DFT (PBEsol) run on calcium nickel phosphide CaNi₂P₂ in I4/mmm, #139, keeping the YNi₂P₂ lattice finished: resistivity from phonons at 300 K (in the basal plane) = 16.10 μΩ cm, resistivity from phonons at 300 K (along c) = 7.773 μΩ cm, electron-phonon coupling constant λ = 0.241, electrons' mean free path at 300 K = 11.26 nm
DFT (PBEsol) run on δ-AuSn in P6₃/mmc, #194 finished: resistivity from phonons at 300 K (in the basal plane) = 9.945 μΩ cm, resistivity from phonons at 300 K (along c) = 13.95 μΩ cm, electron-phonon coupling constant λ = 0.491, electrons' mean free path at 300 K = 10.44 nm; vs measured: resistivity = 10 μΩ cm (nickel arsenide structure, 298 K, approximate), resistivity = 11.1 μΩ cm (298 K)
DFT (PBEsol) run on L11 PtCu in R-3m, at 10 GPa finished: resistivity from phonons at 300 K (in the basal plane) = 2.351 μΩ cm, resistivity from phonons at 300 K (along c) = 4.280 μΩ cm, electron-phonon coupling constant λ = 0.132, electrons' mean free path at 300 K = 31.78 nm
r2SCAN meta-GGA run on fcc Ir in Fm-3m, #225, +2.4% uniaxial strain parallel to [001] finished: resistivity from phonons at 300 K (in the basal plane) = 5.228 μΩ cm, resistivity from phonons at 300 K (along c) = 5.022 μΩ cm, electron-phonon coupling constant λ = 0.457, electrons' mean free path at 300 K = 7.840 nm; vs measured: unstrained Ir (Fm-3m): resistivity = 5.3 μΩ cm (293 K), electron–phonon coupling constant = 0.34 (by McMillan's formula, from Tc and Debye temperature with mu* = 0.13); unstrained Ir (fcc, Fm-3m): resistivity = 4.7 μΩ cm
r2SCAN meta-GGA run on hexagonal B₂V, under 15 GPa pressure finished: resistivity from phonons at 300 K (in the basal plane) = 7.384 μΩ cm, resistivity from phonons at 300 K (along c) = 5.247 μΩ cm, electron-phonon coupling constant λ = 0.296, electrons' mean free path at 300 K = 11.45 nm; vs measured: B2V (P6/mmm) at ambient pressure: resistivity = 23 μΩ cm (298 K), resistivity = 13 μΩ cm (295 K, handbook value)
r2SCAN meta-GGA run on hexagonal Ag₂O in P-3m1, #164 (remark: doubtful) finished: resistivity from phonons at 300 K (in the basal plane) = 37.20 μΩ cm
DFT (PBEsol) run on Pt₂Al₃ intermetallic in P-3m1, #164, under 20 GPa pressure finished: resistivity from phonons at 300 K (in the basal plane) = 4.158 μΩ cm, resistivity from phonons at 300 K (along c) = 7.131 μΩ cm, electron-phonon coupling constant λ = 0.145, electrons' mean free path at 300 K = 35.98 nm
DFT (PBEsol) run on ordered W₀.₂₅Mo₀.₇₅ in P4/mmm, #123, keeping the NbMo₃ lattice finished: resistivity from phonons at 300 K (in the basal plane) = 6.006 μΩ cm, resistivity from phonons at 300 K (along c) = 6.025 μΩ cm, electron-phonon coupling constant λ = 0.396, electrons' mean free path at 300 K = 12.77 nm